Simulation summary

| Compound | Space group | Case | Functional | Remark | Result | experiment |
|---|---|---|---|---|---|---|
| RbRhTe2 | P63/mmc, #194 | - | r2SCAN+rVV10 | - | volume 29 Å³ per atom | - |
| ZrTa2O7 | Ima2, #46 | - | r2SCAN+rVV10 | - | energy of formation -3.3 eV per atom | - |
| LaMn2Si2 | Imma | - | DFT (r2SCAN) | - | net moment 0.0 μB per atom | LaMn2Si2 (I4/mmm): net moment 0.688 μB/atom (give or take 0.08, the ferromagnetic component of a canted order, at 3 K, by neutron diffraction, on a powder) |
| ordered Cd0.4Hg0.2Zn0.4Se | R3m, #160 | - | Stillinger-Weber (force field) | - | lowest optical phonon at the zone centre (negative if imaginary) 32.40 cm⁻¹ | - |
| Rb2PbZnF6 | Fm-3m, #225 | - | DFT (r2SCAN) | - | energy above hull 25 meV/atom; cohesive energy 3.85 eV/atom; density 5.32 g/cm³; formation energy with spin-orbit coupling -2.705 eV/atom | - |
| Sr2Pt4AuSi3 | P-4m2 | - | DFT (r2SCAN) | - | states at the Fermi level 0.45 per eV per atom | - |
| ordered Sc0.5In0.25Ga0.25N | Cmmm, #65 | +3.6% biaxial strain in (100), no Poisson relaxation | hybrid DFT (HSE06) | - | calculated smallest direct gap 0.976 eV | - |
| Ga3P2Sb | I-4m2, #119 | - | N12 | - | calculated band gap 0.7 eV | Ga3P2Sb (alloy, F-43m): band gap 1.7 eV (film, spectroscopic ellipsometry) |
| C16 Zr2Ni | I4/mcm | - | DFT (r2SCAN) | - | rms displacement at 298 K (Zr, c) 0.084 Å; rms displacement at 298 K (Zr, perpendicular to c) 0.092 Å; rms displacement at 298 K (Ni, c) 0.087 Å; rms displacement at 298 K (Ni, perpendicular to c) 0.093 Å | - |
| Sc4H11F | Cm, #8 | - | DFT (r2SCAN) | - | calculated band gap 0.0 eV | - |
| Ag2AuGaF6 | C2/m, #12 | - | r2SCAN+SOC | - | volume 14 Å³ per atom | - |
| TiNb2Ga3 | Cmmm, #65 | - | hybrid DFT (HSE06) | without LO-TO splitting | top optical phonon 293 cm⁻¹ | - |
| Tl2SrTiSe4 | P21212, #18 | - | hybrid DFT (HSE06) | - | calculated band gap 2.3 eV | - |
| ZnSc2S4 thiospinel | - | - | DFT (r2SCAN) | - | energy of formation -1.9 eV per atom | - |
| ZrCuGe2 | P4/nmm | Si substituting for Ge (4-fold site), 1 in 16 | DFT (r2SCAN) | - | density of states within about 0.4 eV of the Fermi level 0.361 states/eV per atom | - |
| Cu3AsTe4 | I-42m | (110) surface | DFT (r2SCAN) | - | surface energy 0.3 J/m² | - |
| CoPd5Bi4Se4 | C2, #5 | - | DFT (r2SCAN) | the magnetic order is undecided | largest atomic moment 1.24 μB; magnetisation 0.00 T; size of the spin polarisation at Fermi level 0.00 %; lead of parallel spins over the best other order -3 meV per magnetic atom | - |
| La2FeGaO6 | P21/c, #14 | - | r2SCAN+U | - | rms displacement along one axis at 0 K (La) 0.034 Å; rms displacement along one axis at 0 K (Fe) 0.037 Å; rms displacement along one axis at 0 K (Ga) 0.035 Å; rms displacement along one axis at 0 K (O) 0.057 Å | - |
| CrSiO3 | C2/c | - | r2SCAN+U | - | electron mass (along b) 1.9 m_e; electron mass (at 7° from a) 2.0 m_e; electron mass (at 7° from the normal to the ab plane) 7.7 m_e | - |
| MoO3 | R3c | - | DFT (r2SCAN) | - | bulk modulus 34 GPa | - |
| Rb4CrS4 | P42/nmc, #137 | - | r2SCAN+rVV10 | - | electron density of states mass 4.4 m_e; effective density of conduction states at 300 K 2.3e+20 per cm³; distance to the next conduction band of its spin 0.00 eV; distance to the conduction bottom of the other spin 0.82 eV; hole mass 4.3 m_e; hole density of states mass 2.3 m_e | - |
| Ge4SiO4TeSe5 | C2221, #20 | - | r2SCAN with the gap of HSE06, with independent particles | - | film's extinction coefficient k at 193 nm 1.17; film's refractive index n at 193 nm 2.24 | - |
| CrNi12Pt3 | P4/mmm, #123 | - | DFT (r2SCAN) | - | net moment 0.6 μB per atom | - |
| Rb3YPu2Se6 | C2/m, #12 | - | r2SCAN+rVV10 | - | nearest neighbours (Y–Se) 2.89 Å; nearest neighbours (Pu–Se) 2.94 Å; nearest neighbours (Rb–Se) 3.41 Å | - |